Simulation summary

## intermetallic YTiRh2 (P4/mmm, tetragonal)
r2SCAN meta-GGA results
imaginary part of the dielectric constant due to interband transitions at 3 eV: 16
imaginary part of the dielectric constant due to interband transitions at 5 eV: 9.8

## barium chlorate (Ba(ClO3)2) (Fdd2, orthorhombic)
r2SCAN meta-GGA results
ion-clamped dielectric constant: 2.52
ionic part of the relative permittivity: 4.02
refractive index (RI): 1.59
refractive index anisotropy (Δn): 0.057
below-gap reflectance: 0.052
electronic polarisability: 12.3 Å³ per formula unit

## Fr2SiS3 (C2/m)
r2SCAN+rVV10 results
electron effective mass me* at 20° to [101]: 0.74 m0
electron effective mass me* at 2° to [10−1]: 2.4 m0
effective electron mass in the b direction: 2.6 m0

## CaH4As2O8 (P-1), (1-11) surface
r2SCAN meta-GGA results
γ_surf: 0.45 J/m2

## yttrium tantalum silicide Y15TaSi16 (Cmm2, orthorhombic), dilute solid solution of tantalum
r2SCAN meta-GGA results
solution energy E_sol of the solute: 0.33 eV
dopant solution enthalpy ΔH_sol at the solid solubility limit: 1.41 eV
impurity relaxation volume Ω_rel: -17.3 Å3
solute-vacancy binding energy: 0.18 eV

## GdNbO4 (C2/c)
HSE06 hybrid DFT results
remark: doubtful: the k-points may have missed a band edge, or a crossing of bands
calculated E_gap: 5.16 eV
experiment: band gap = 4.93 eV (monoclinic fergusonite, powder, UV-vis diffuse reflectance)

## platinum tin oxide PtSnO (P-1, triclinic)
r2SCAN+rVV10 results
average volume per atom: 15.1 Å³/atom

## Rb5GaCl6 (C2/m)
r2SCAN+rVV10 shifted to the HSE06 gap results
refractive index extrapolated to infinite wavelength: 1.64
ion-clamped dielectric constant: 2.70
real refractive index (589 nm): 1.67
double refraction at long wavelengths: 0.001
birefringence at 589 nm: 0.001
Abbe value: 31

## barium tetragermanate-type BaSi4O9 (P321, trigonal), free carriers (electrons)
HSE06+SOC results
peak relaxation-time-normalized power factor at 600 K with S at least 100 μV K⁻¹ in absolute value: 11 ×10¹⁰ W/(m K² s)
peak relaxation-time-normalized power factor at 900 K with S at least 100 μV K⁻¹ in absolute value: 23 ×10¹⁰ W/(m K² s)

## Zn3In2Te6 (R3)
HSE06+SOC results
carrier concentration n = p in the undoped material at 900 K: 1.1e+16 per cm³

## BaLaMgRuO6 (R3, rhombohedral)
r2SCAN+rVV10 results
density: 6.59 g/cm^3
energy relative to the most stable decomposition products: 11 meV per atom
E_coh per atom: 5.92 eV per atom

## potassium cadmium platinum oxide K2CdPt2O6 (C2/m, monoclinic)
HSE06 hybrid DFT results
calculated E_gap: 3.18 eV

## Li4CaB10O16(OH)4 (Pnc2, orthorhombic), Be(B) center, 4c site at fractional coordinates (0.18, 0.23, 0.75), growth optimized for forming this defect
r2SCAN with HSE06 band edges results
formation energy E_f of the defect with charge -1 for a Fermi level at the top of the valence band: 3.83 eV

## 4H-SiC channel with a TaYO4 dielectric
r2SCAN with hybrid band edges results
remark: a learned potential made the glass; this method failed a lab check: barrier for electrons
ΔEc (insulator relative to the semiconductor): 0.308 eV

## PbMgGe2Cl8 (P-1, triclinic)
r2SCAN shifted to the HSE06 gap+SOC results
lowest photon energy with direct absorption coefficient α_dir ≥ 1 μm⁻¹: 3.88 eV
calculated absorption threshold measured from the band-gap energy: 0.15 eV
lowest photon energy with direct absorption coefficient α_dir ≥ 10 μm⁻¹: 4.02 eV
absorption coefficient at 589 nm from direct transitions: 0.00 per μm
limiting efficiency of a 0.5-micrometre-thick solar cell based on the direct absorption spectrum: 0.1 %

## bismuth indium tin selenide Bi3InSn2Se8 (C2/m, monoclinic)
r2SCAN+SOC results
remark: The undoped crystal's own electrons and holes change the coefficient by 10 μV/K or more up to 10²⁰ per cm³ at 300 K, up to 10²⁰ at 600 K and up to 10²¹ at 900 K, and the second set's often at heavier doping and lower temperature too. Those values, of which some even have their sign reversed, hang on the gap, and on giving electrons and holes the same relaxation time. r2SCAN usually makes a gap too narrow. HSE06 gives these bands a gap of 0.08 eV
carrier concentration n = p in the undoped material at 300 K: 7.4e+18 per cm³
carrier concentration n = p in the undoped material at 600 K: 2.8e+19 per cm³
carrier concentration n = p in the undoped material at 900 K: 5.7e+19 per cm³